{"compound": "Ni₃Sn₂ with 6 of 12 Ni atoms replaced by Pd and 4 of 8 Sn atoms by Zn", "method": "r²SCAN", "remark": "it fails the test of stability", "relative volume change upon formation from the pure elements [%]": -4.57, "formation enthalpy [eV/atom]": -0.319, "energy above the convex hull of competing phases [eV/atom]": 0.10}
{"compound": "yttrium vanadium boride (YVB₄)", "space_group": "P6/mmm", "method": "PBEsol", "wavenumber of the lowest-lying optical phonon at the Brillouin zone centre (negative if imaginary) [cm⁻¹]": 220.0, "directionally averaged linear coefficient of thermal expansion (CTE) at 300 K [×10⁻⁶ K⁻¹]": 5.463, "in-plane (⊥ c) coefficient of linear thermal expansion at 300 K [×10⁻⁶ K⁻¹]": 4.486, "linear thermal expansivity along c at 300 K [×10⁻⁶ K⁻¹]": 7.419, "heat-capacity-weighted average of the mode Grüneisen parameters at 300 K": 1.306, "isobaric heat capacity C_p at T = 300 K [J/(mol K)]": 96.84}
{"compound": "LaY2Co4Sn2", "space_group": "C2/m", "method": "PBEsol+DMFT", "γ [mJ/(mol K²)]": 53.712}
{"compound": "zinc manganese oxide (Zn₂Mn₃O₈)", "space_group": "C2/m", "method": "r2SCAN+U", "S_vib at 50 K [J/(mol K)]": 9, "S_vib at 100 K [J/(mol K)]": 40, "S_vib at 200 K [J/(mol K)]": 124, "S_vib at 298 K [J/(mol K)]": 205, "S_vib at 600 K [J/(mol K)]": 394, "S_vib at 1000 K [J/(mol K)]": 550}
{"compound": "dysprosium platinum phosphide (DyPtP)", "space_group": "P-6m2", "method": "r²SCAN", "remark": "4f levels left out", "E above hull [meV/atom]": 0.0, "D(E_F) [per eV per atom]": 0.36, "band value of the electronic specific heat coefficient [mJ/(mol K²)]": 2.55, "mass density [g/cc]": 11.4, "spin-orbit-corrected formation energy per atom [eV atom⁻¹]": -1.508}
{"compound": "ε-FeSi-type nickel monosilicide (NiSi)", "method": "r²SCAN", "S_vib at 50 K [J/(mol K)]": 2.6, "S_vib at 100 K [J/(mol K)]": 12.6, "S_vib at 200 K [J/(mol K)]": 34.2, "S_vib at 298 K [J/(mol K)]": 51.0, "S_vib at 600 K [J/(mol K)]": 83.6, "S_vib at 1000 K [J/(mol K)]": 108.6, "lab value": "NiSi (Pnma): standard entropy = 47.58 J/(mol K) (298.15 K, adiabatic calorimetry)"}
{"compound": "Ti₆CoSn₂ intermetallic", "space_group": "P-62m", "method": "r²SCAN", "E above hull [meV/atom]": 36, "atomisation energy per atom [eV atom⁻¹]": 4.71, "D(E_F) [per eV per atom]": 0.51, "band value of the electronic specific heat coefficient [mJ/(mol K²)]": 10.80, "mass density [g/cc]": 6.15, "spin-orbit-corrected formation energy per atom [eV atom⁻¹]": -0.335}
{"compound": "a-Zn-Ga-O (cation ratio Zn:Ga = 62:38)", "method": "r2SCAN+rVV10", "remark": "a learned potential made the glass", "vibrational entropy at 300 K [k_B per atom]": 2.65, "zero-point energy [meV/atom]": 63.2}